Simulation summary

orthorhombic CaReO4 [Pbcn] / HSE06 / largest magnitude of the magnetisation integrated over one Re-centred atomic sphere: 0.40 μB
hexagonal TcOF4 [P63/m] / HSE06 / largest magnitude of the magnetisation integrated over one Tc-centred atomic sphere: 0.45 μB
orthorhombic Ag3RhF8 [C222] / HSE06 / largest magnitude of the magnetisation integrated over one Ag-centred atomic sphere: 0.55 μB / largest magnitude of the magnetisation integrated over one F-centred atomic sphere: 0.17 μB
orthorhombic CsCe2Se6 [Immm] / HSE06 / largest magnitude of the magnetisation integrated over one Ce-centred atomic sphere: 0.73 μB / largest magnitude of the magnetisation integrated over one Se-centred atomic sphere: 0.11 μB
trigonal Na6Mn3Br14 [P3] / HSE06 / largest magnitude of the magnetisation integrated over one Mn-centred atomic sphere: 4.42 μB
triclinic Cs2TlTiBr6 [P-1] / HSE06 / largest magnitude of the magnetisation integrated over one Ti-centred atomic sphere: 0.87 μB
Li4MnAlO6 [C2] / HSE06 / largest magnitude of the magnetisation integrated over one Mn-centred atomic sphere: 2.57 μB / largest magnitude of the magnetisation integrated over one O-centred atomic sphere: 0.29 μB
α-ferrous sulfate / HSE06 / largest magnitude of the magnetisation integrated over one Fe-centred atomic sphere: 3.46 μB; vs measured: ordered moment 4.1 μB (orthorhombic, for Fe, 4.2 K)
trigonal BaAg2F6 [P-31m] / HSE06 / largest magnitude of the magnetisation integrated over one Ag-centred atomic sphere: 0.66 μB / largest magnitude of the magnetisation integrated over one F-centred atomic sphere: 0.17 μB
Fr2MnCl6 [Fm-3m] / HSE06 / largest magnitude of the magnetisation integrated over one Mn-centred atomic sphere: 3.19 μB
rhombohedral yttrium chromite (YCrO3) [R-3c] / HSE06 / largest magnitude of the magnetisation integrated over one Cr-centred atomic sphere: 2.40 μB; vs measured: YCrO3 (Pnma): ordered moment 2.45 μB (for Cr, at 12 K, by neutron diffraction, on a powder)
monoclinic NbV3O8 [Cm] / HSE06 / largest magnitude of the magnetisation integrated over one V-centred atomic sphere: 1.42 μB / largest magnitude of the magnetisation integrated over one O-centred atomic sphere: 0.12 μB
tetragonal Rb2CuBr2Cl4 [I4/mmm] / HSE06 / largest magnitude of the magnetisation integrated over one Cu-centred atomic sphere: 0.59 μB
CuTc2O8 [P-1] / HSE06 / largest magnitude of the magnetisation integrated over one Cu-centred atomic sphere: 0.77 μB
triclinic RbCo2PdBr8 [P-1] / HSE06 / largest magnitude of the magnetisation integrated over one Co-centred atomic sphere: 2.56 μB / largest magnitude of the magnetisation integrated over one Pd-centred atomic sphere: 0.48 μB
cubic Ra4Nb3VO12 [Im-3m] / HSE06 / largest magnitude of the magnetisation integrated over one V-centred atomic sphere: 2.12 μB / largest magnitude of the magnetisation integrated over one Nb-centred atomic sphere: 0.23 μB